| compound | symmetry | case | functional | remark | result | lab value |
|---|---|---|---|---|---|---|
| ilmenite SnTiO₃ | - | - | r²SCAN+rVV10 | - | vibrational entropy S_vib at T = 50 K 9.0 J/(mol K); vibrational entropy S_vib at T = 100 K 28.5 J/(mol K); vibrational entropy S_vib at T = 200 K 69.5 J/(mol K); vibrational entropy S_vib at T = 298 K 104.0 J/(mol K); vibrational entropy S_vib at T = 600 K 179.5 J/(mol K); vibrational entropy S_vib at T = 1000 K 240.5 J/(mol K) | - |
| MgLaRu2Ge2 | P4mm | - | PBEsol+DMFT | - | electronic heat capacity coefficient 5.958 mJ/(mol K²) | - |
| iron arsenic sulfide (FeAsS) | P2₁/c, No. 14 | under 4.5 GPa pressure | PBEsol | - | minimum optical phonon frequency ω_min at the Γ point (imaginary modes negative) 145.2 1/cm; isotropically averaged linear thermal expansion coefficient (TEC) at 300 K 6.218 ppm/K; macroscopic Grüneisen parameter at 300 K 1.353; CP(T = 300 K) 62.88 J/(mol K); entropy at 298.15 K 58.92 J/(mol K) | FeAsS (P21/c) at ambient pressure: linear thermal expansion coefficient = 10.3 10⁻⁶/K (300 to 673 K, in situ synchrotron X-ray diffraction); FeAsS (arsenopyrite, P21/c) at ambient pressure: heat capacity = 70.17 J/(mol K) (273 to 373 K, mean over 0-100 C), standard entropy = 68.5 J/(mol K) (298 K) |
| Y5PtAu2 | Pbam | - | r2SCAN | - | energy above the ground-state hull 41 meV atom⁻¹; energy of cohesion 4.98 eV/atom; N(EF) 0.83 per eV per atom; unenhanced Sommerfeld coefficient γ 15.76 mJ/(mol K²); density 8.43 g/cm3; E_form (SOC) -0.859 eV/atom | - |
| GaIrRuV(110) slab | F-43m, No. 216 | 8.5 Å slab | PBEsol+DMFT | - | electronic heat capacity coefficient 10.640 mJ/(mol K²) | - |
| B2 VRu | Pm-3m | - | r2SCAN | - | vibrational entropy S_vib at T = 50 K 5.6 J/(mol K); vibrational entropy S_vib at T = 100 K 21.0 J/(mol K); vibrational entropy S_vib at T = 200 K 47.4 J/(mol K); vibrational entropy S_vib at T = 298 K 65.4 J/(mol K); vibrational entropy S_vib at T = 600 K 99.2 J/(mol K); vibrational entropy S_vib at T = 1000 K 124.4 J/(mol K) | - |
| Ag₇Pd₃ | C2/m, No. 12 | - | r2SCAN | - | energy above the ground-state hull 1 meV atom⁻¹; energy of cohesion 3.31 eV/atom; N(EF) 0.25 per eV per atom; unenhanced Sommerfeld coefficient γ 5.9 mJ/(mol K²); density 10.83 g/cm3 | - |
| WCo₂Si₂ | Fmmm, No. 69 | - | PBEsol+DMFT | - | electronic heat capacity coefficient 10.180 mJ/(mol K²) | - |
| Ir₃AcGe₂ | P6/mmm, No. 191 | - | r2SCAN | - | energy above the ground-state hull 0.0 meV atom⁻¹; energy of cohesion 6.14 eV/atom; N(EF) 0.22 per eV per atom; unenhanced Sommerfeld coefficient γ 3.06 mJ/(mol K²); density 14.43 g/cm3; E_form (SOC) -0.670 eV/atom | - |
| Ir₉La₂Sr | R-3m, No. 166 | - | r2SCAN | - | energy above the ground-state hull 28 meV atom⁻¹; energy of cohesion 6.61 eV/atom; N(EF) 0.77 per eV per atom; unenhanced Sommerfeld coefficient γ 21.8 mJ/(mol K²); density 15.63 g/cm3; E_form (SOC) -0.463 eV/atom | - |
| C₈H₇BrO | Cc, No. 9 | - | r²SCAN+rVV10 | - | vibrational entropy S_vib at T = 50 K 36 J/(mol K); vibrational entropy S_vib at T = 100 K 78 J/(mol K); vibrational entropy S_vib at T = 200 K 148 J/(mol K); vibrational entropy S_vib at T = 298 K 204 J/(mol K); vibrational entropy S_vib at T = 600 K 354 J/(mol K); vibrational entropy S_vib at T = 1000 K 508 J/(mol K) | - |
| AlCoMn₂Sc₂ | C2/m, No. 12 | - | PBEsol+DMFT | - | electronic heat capacity coefficient 47.550 mJ/(mol K²) | - |
| non-crystalline Si₂₈.₈Ca₉.₆O₅₀.₅N₁₁.₁ | - | - | r²SCAN+rVV10 | a learned potential made the glass | lattice vibrational entropy at 300 K 1.78 k_B per atom; zero-point energy 96.6 meV atom⁻¹ | - |
| tantalum diselenide (TaSe2) | C2/m, No. 12 | - | r²SCAN+rVV10 | - | energy above the ground-state hull 20 meV atom⁻¹; energy of cohesion 5.50 eV/atom; N(EF) 0.40 per eV per atom; unenhanced Sommerfeld coefficient γ 2.85 mJ/(mol K²); density 8.50 g/cm3; E_form (SOC) -0.916 eV/atom | TaSe2 (2H, P63/mmc): density = 8.66 g/cm³; TaSe2 (P63/mmc): Sommerfeld coefficient = 4.5 mJ/(mol K²) (with the Fermi surface partly gapped by charge-density waves, from the heat capacity) |
| Ni₂TaGe₃ | P4/mmm, No. 123 | - | PBEsol+DMFT | - | electronic heat capacity coefficient 6.636 mJ/(mol K²) | - |
| NbNi15Cu4 | P4/mmm | - | r2SCAN | - | energy above the ground-state hull 47 meV atom⁻¹; energy of cohesion 4.60 eV/atom; N(EF) 0.74 per eV per atom; unenhanced Sommerfeld coefficient γ 35.0 mJ/(mol K²); density 9.29 g/cm3 | - |